We ran DFT-r2SCAN on Cr$_{4}$MnCuSe$_{8}$ (F$\bar{4}$3m) and found that its Cu RMS displacement per axis at 298 K is 0.105 angstrom, its Mn RMS displacement per axis at 298 K is 0.096 angstrom, its Cr RMS displacement per axis at 298 K is 0.088 angstrom and its Se RMS displacement per axis at 298 K is 0.089 angstrom.
When In2Nb6VCl18 (R-3) is calculated with r2SCAN+U, the single-crystal elastic constant C11 is 46.4 GPa, the single-crystal elastic constant C12 is 24.2 GPa, the single-crystal elastic constant C13 is 19.6 GPa, the single-crystal elastic constant C33 is 66.9 GPa, the single-crystal elastic constant C44 is 21.2 GPa and the single-crystal elastic constant C14 is -3.2 GPa.
When a (010)-oriented surface of Hg$_{2}$MgTe$_{3}$ (Cc) (outermost layer MgHgTe$_{2}$, subsurface Hg$_{2}$Te$_{2}$) is calculated with r2SCAN+rVV10, the direction-averaged surface stress (tensile positive) is 0.4 N/m.
When RuCuCa$_{2}$O$_{6}$ (P2$_{1}$/c) is calculated with r2SCAN+U, the E above hull is 29 meV/atom and the crystallographic density D$_{x}$ is 5.09 g/cm^3.
When PbGe$_{2}$Br$_{6}$ (C2/m) is calculated with DFT (LDA), the formation energy per atom is -0.94 eV per atom.
We ran r2SCAN+rVV10 and r2SCAN on InGeAsS (P3m1) and found that its electron Fröhlich coupling constant is 0.127, its polaron binding energy for electrons is 4.4 meV, its electron-polaron mass m$_{pol}$ is 0.15 mₑ, its Frohlich coupling strength for holes is 0.241, its polaronic binding energy of a hole is 8.2 meV and its polaron mass for holes is 0.35 mₑ.
When AlZnLa$_{3}$S$_{7}$ (P6$_{3}$) is calculated with r2SCAN shifted to the HSE06 gap, the long-wavelength refractive index is 2.44, the high-frequency dielectric constant is 5.97, the refractive index at 589 nm is 2.57, the Δn(λ → ∞) is 0.095, the birefringence Δn at 589 nm is 0.111 and the Abbe coefficient is 15.
When K0.5Na0.5TaO3/AgTaO3 on K0.5Na0.5TaO3(001) is calculated with a dielectric-dependent hybrid+SOC, the valence band discontinuity ΔE$_{v}$ (positive if higher in the first layer) is -0.729 eV, the calculated band gap of the first layer is 3.946 eV and the calculated band gap of the second layer is 3.321 eV.
When a neutral indium vacancy defect (site 1 of 2) in VIn$_{2}$ZnO$_{6}$ (P1) (30 atoms/cell) is calculated with DFT-r2SCAN, the mean outward relaxation of the nearest neighbours around the defect is 0.103 angstrom and the greatest distance moved by any host atom is 0.438 angstrom.
Experimentally, MnPSe3 (R-3) has an ordered moment of 4.666 μB (layered rhombohedral, powder, for Mn, 15 K, neutron magnetic PDF). We ran r2SCAN+rVV10 on MnPSe$_{3}$ (R$\bar{3}$) and found that its maximum integrated spin magnetization within an atomic sphere is 4.38 μB.
Experimentally, FeGe2 (I4/mcm) has a band gap of 0 eV (metallic, no gap). When FeGe$_{2}$ (C2/m) is calculated with DFT-r2SCAN, the calculated E$_{g}$ is 0.00 eV.
We ran DFT-PBEsol on Pb$_{3}$Ca (Pm$\bar{3}$m) (biaxially strained by -3% in the (001) plane) (remark: without LO-TO splitting) and found that its ω$_{max}$(Γ) is 165 cm^-1.
When In$_{4}$HgAs$_{4}$Se (R3m) is calculated with r2SCAN+rVV10, the bulk elastic modulus is 58 GPa.
When PdRb$_{2}$Cl$_{4}$ (P4/mmm) (in the K$_{2}$PdCl$_{4}$ lattice) is calculated with AM05 (remark: doubtful), the directional harmonic mean hole mass ⟨1/m$_{h}$*⟩⁻¹ is 2.930 mₑ.
When BiAsTeSe2 (R3m) (at 300 K) is calculated with r2SCAN+rVV10, the median group velocity of heat-carrying phonons along the direction of lowest thermal conductivity is 1.2 km/s and the median relaxation time of heat-carrying phonons along the lowest-κ direction is 66 ps.
We ran HSEsol on Cd3HgS3Se (P4/mmm) and found that its calculated E$_{g}$ is 0.00 eV.